First-principles data

compound, symmetry, system, method, electronic specific-heat coefficient γ [mJ/(mol K²)], experimental value
Ru3As, Pm-3n, -, PBEsol+DMFT, 20.120, -
cubic PdTe2, "Pa-3, No. 205", -, PBEsol+DMFT, 4.359, "PdTe2 (P-3m1): Sommerfeld coefficient 6 mJ/(mol K²) (from 0.4 to 3 K, from the normal state's heat capacity, on a single crystal)"
tetragonal W3V3N4 (110), "P4mm, No. 99", 4.1 Å film, PBEsol+DMFT, 12.79, -
ZrPd2Au, I4/mmm, -, PBEsol+DMFT, 3.168, -
orthorhombic SnRh, "Pnma, No. 62", -2.4% biaxial strain in the (100) plane, PBEsol+DMFT, 2.000, -
Y3Co2, P-3m1, "(0001) surface, 11.6 Å film", PBEsol+DMFT, 11.580, -
ScTiZr6, P-6m2, -, PBEsol+DMFT, 15.440, -
orthorhombic NiPdCo4, "Amm2, No. 38", -, PBEsol+DMFT, 103.86, -
tetragonal Ni2LaSrN2, "P-4m2, No. 115", -, PBEsol+DMFT, 13.134, -
tetragonal Rh2YP2, "P4/nmm, No. 129", -, PBEsol+DMFT, 6.255, -
tetragonal GaZn2Nb, "P4/mmm, No. 123", -2.25% uniaxial strain along [100], PBEsol+DMFT, 2.260, -
tetragonal Zr2TiMgC, "P4/mmm, No. 123", on the lattice of MgScZr2C, PBEsol+DMFT, 8.320, -
MoFe3B4, Cc, -, PBEsol+DMFT, 56.008, -
Ru, -, -, PBEsol+DMFT, 2.201, Sommerfeld coefficient 3 mJ/(mol K²)
tetragonal PdVN2, "I-42d, No. 122", -, PBEsol+DMFT, 9.788, -
rhombohedral SnCu2RhSc4, "R-3m, No. 166", -, PBEsol+DMFT, 15.880, -